Calculated properties

V5OsSi2 (P-4m2) was studied in HSE06, where its density of states within about 0.2 eV of the Fermi energy equals 0.345 states/eV per atom.

Within LDA, WTa2Mo3 (Cmm2) is found to have a density of states within about 0.2 eV of the Fermi energy of 0.550 states/eV per atom.

V2MnFe (Fm-3m) was studied in PBEsol, where its density of states within about 0.2 eV of the Fermi energy equals 1.126 states/eV per atom, its average Fermi velocity equals 2.292 10⁵ m/s, its spin polarization around the Fermi energy equals 40.12 % and its maximum spin magnetic moment on a single atom equals 0.436 Bohr magnetons.

HfTiVS6 (P312) was studied in r2SCAN+rVV10, where its density of states within about 0.2 eV of the Fermi energy equals 0.350 states/eV per atom, its spin polarization around the Fermi energy equals 92.12 % and its maximum spin magnetic moment on a single atom equals 1.189 Bohr magnetons.

SnHfMoS6 (P3m1) was studied in r2SCAN+rVV10, where its density of states within about 0.2 eV of the Fermi energy equals 0.188 states/eV per atom.

TaW3C2N2 (Cm) (-0.8% uniaxial strain parallel to [001]) was studied in optB88-vdW, where its density of states within about 0.2 eV of the Fermi energy equals 0.221 states/eV per atom.

Within r2SCAN, a slab cut parallel to the (100) plane of Fe7Ni3 (around 13 Å thick, {110} surface in the parent cubic setting, substitutional Mn on the outermost Fe sites) is found to have a density of states within about 0.2 eV of the Fermi energy of 0.691 states/eV per atom, a spin polarization around the Fermi energy of -58.44 % and a maximum spin magnetic moment on a single atom of 4.087 Bohr magnetons.

Within HSE06, K2NaUF6 (Fm-3m) (remark: doubtful) is found to have a density of states within about 0.2 eV of the Fermi energy of 0.876 states/eV per atom and a spin polarization around the Fermi energy of 96.37 %.

the TiMo2NbC4(010) surface (C2/m) (d_slab = 4.6 Å) was studied in r2SCAN+SOC, where its density of states within about 0.2 eV of the Fermi energy equals 0.458 states/eV per atom.

Within LDA, the RuNi2Cu2(10-11) surface (R-3m) (d_slab = 8.8 Å) is found to have a density of states within about 0.2 eV of the Fermi energy of 1.195 states/eV per atom.

Within PBEsol+SOC, HfTi2C (Cmmm) is found to have a density of states within about 0.2 eV of the Fermi energy of 0.819 states/eV per atom.

Within HSE06, YHfPt4Zn2 (P-6m2) is found to have a density of states within about 0.2 eV of the Fermi energy of 0.323 states/eV per atom.

Within LDA, TiCrIr6 (P4/mmm) is found to have a density of states within about 0.2 eV of the Fermi energy of 0.678 states/eV per atom, a spin polarization around the Fermi energy of 16.43 %, a Hill-averaged shear modulus G_H of 229.9 GPa, an isotropic Young's modulus in the Voigt–Reuss–Hill (VRH) scheme of 568.9 GPa, a stiffness matrix element C11 of 693.3 GPa and a stiffness matrix element C12 of 134.7 GPa.

TaWS2Te2 (P3m1) was studied in rVV10, where its density of states within about 0.2 eV of the Fermi energy equals 0.587 states/eV per atom, its Hill-averaged shear modulus G_H equals 21.85 GPa, its isotropic Young's modulus in the Voigt–Reuss–Hill (VRH) scheme equals 56.62 GPa, its stiffness matrix element C11 equals 145.2 GPa, its stiffness matrix element C12 equals 36.35 GPa and its stiffness matrix element C13 equals 13.58 GPa.

Fe3Pt2 (I4/mmm) was studied in WC, where its density of states within about 0.2 eV of the Fermi energy equals 0.921 states/eV per atom, its spin polarization around the Fermi energy equals -13.94 % and its maximum spin magnetic moment on a single atom equals 2.752 Bohr magnetons.

LaCoSi2 (Cmcm) (cell parameters taken from LaCoGe2) was studied in r2SCAN, where its density of states within about 0.2 eV of the Fermi energy equals 0.571 states/eV per atom.

LiUFe4Sb4 (Cmmm) was studied in r2SCAN, where its density of states within about 0.2 eV of the Fermi energy equals 0.416 states/eV per atom, its spin polarization around the Fermi energy equals 15.83 % and its maximum spin magnetic moment on a single atom equals 2.748 Bohr magnetons.

Sr6ZnBi2 (P-62m) was studied in BEEF-vdW, where its density of states within about 0.2 eV of the Fermi energy equals 0.674 states/eV per atom.

Ti2SiC (P4/mmm) was studied in PBEsol, where its density of states within about 0.2 eV of the Fermi energy equals 0.213 states/eV per atom, its average Fermi velocity equals 3.304 10⁵ m/s, its Hill-averaged shear modulus G_H equals 82.15 GPa, its isotropic Young's modulus in the Voigt–Reuss–Hill (VRH) scheme equals 211.6 GPa, its stiffness matrix element C11 equals 286.3 GPa and its stiffness matrix element C12 equals 151.7 GPa.

Measurements on unstrained UCu2P2 (P-3m1) find an ordered moment of 2 μB (for U). Within PBEsol+SOC, UCu2P2 (P-3m1) (+2.25% biaxial strain in the (10-10) plane) is found to have a density of states within about 0.2 eV of the Fermi energy of 0.973 states/eV per atom, a maximum spin magnetic moment on a single atom of 1.698 Bohr magnetons and a largest orbital moment magnitude on any atom of 1.905 Bohr magnetons.

Sc3GaO (P63/mmc) was studied in PBEsol (remark: doubtful: the average over energy may be far from the value at the Fermi level itself, and can even change the other way), where its density of states within about 0.2 eV of the Fermi energy equals 1.039 states/eV per atom.

Within PBEsol, Ru3Al2B2 (Cmmm) is found to have a density of states within about 0.2 eV of the Fermi energy of 0.392 states/eV per atom, a Hill-averaged shear modulus G_H of 111.5 GPa, an isotropic Young's modulus in the Voigt–Reuss–Hill (VRH) scheme of 291.3 GPa, a ν_H of 0.306, a v_L (polycrystal) of 7.002 km/s and a shear sound speed (polycrystalline) of 3.703 km/s.

Within HSE06, MgRh2 (Fd-3m) is found to have a density of states within about 0.2 eV of the Fermi energy of 0.619 states/eV per atom.

UCuAs2 (P4/nmm) was studied in LDA, where its density of states within about 0.2 eV of the Fermi energy equals 1.794 states/eV per atom, its spin polarization around the Fermi energy equals 80.49 % and its maximum spin magnetic moment on a single atom equals 1.785 Bohr magnetons.